- C15H9BrN6O8 in P-1, No. 2: r2SCAN+rVV10 volume 10 Å³ per atom
- Cu3Sn in P63/mmc: DFT (PBEsol) volume 14 Å³ per atom; vs experiment: Cu3Sn (Cmcm): volume 14.29 Å³/atom (293 K, diffraction)
- La3RhIn2Al3 in P-62m, No. 189: r2SCAN meta-GGA volume 25 Å³ per atom
- Ag2ZnGa2S5 in Cm, No. 8, -1% (001) biaxial strain: PET-MAD-S 1.6 (machine-learned potential) volume 21 Å³ per atom
- Nb3Ag5 in P21/m, No. 11: r2SCAN meta-GGA volume 18 Å³ per atom
- Li4CoIrO6 in C2, No. 5: r2SCAN+U volume 9 Å³ per atom
- MoVGaC in P-3m1, No. 164: r2SCAN+rVV10 volume 12 Å³ per atom
- Y4Bi2PTe in P2/m, No. 10: r2SCAN+rVV10 volume 28 Å³ per atom
- Nb3Mn in Cmmm, No. 65: DFT (PBEsol) volume 16 Å³ per atom
- Ga2AlN3 in C2221: HSE06 hybrid DFT volume 11 Å³ per atom
- Fe3B2 in P4/mbm, No. 127, at 3 gigapascals: PET-OMat-S (machine-learned potential) volume 9 Å³ per atom
- In3GaSb4 in Pm: DFT (PBEsol) volume 33 Å³ per atom
- In5As4P in I-4: r2SCAN meta-GGA volume 28 Å³ per atom
- HfFeGa2 in Cmcm, No. 63: HSE06 hybrid DFT (remark: doubtful) volume 16 Å³ per atom; vs experiment: HfFeGa2 (Pnma): volume 15.50 Å³/atom (diffraction)
- Y8C3OSe3 in R-3m, No. 166: r2SCAN meta-GGA volume 21 Å³ per atom
- AgTeS2 in Pmn21, -1% biaxial strain in the (010) plane: DFT (PBEsol) volume 23 Å³ per atom
- ZrTaSi in I4/mmm: PET-MAD-S 1.6 (machine-learned potential) volume 18 Å³ per atom
- Na8TiP4 in Fd-3m, No. 227: r2SCAN meta-GGA volume 23 Å³ per atom
- MgIr2Se6 in Cmmm: DFT (PBEsol) volume 21 Å³ per atom
- YCu2As2 in P-3m1, No. 164: DFT (PBEsol) volume 18 Å³ per atom
- L12 TiAl3: DFT-LDA volume 15 Å³ per atom
- RbMgHgBr5 in C2/c, No. 15: r2SCAN+rVV10 volume 32 Å³ per atom
- Ra4Mg4SbP3H4 in P3m1: DFT (PBEsol) volume 23 Å³ per atom
- LaRu2PdGa4 in R-3m: r2SCAN meta-GGA volume 18 Å³ per atom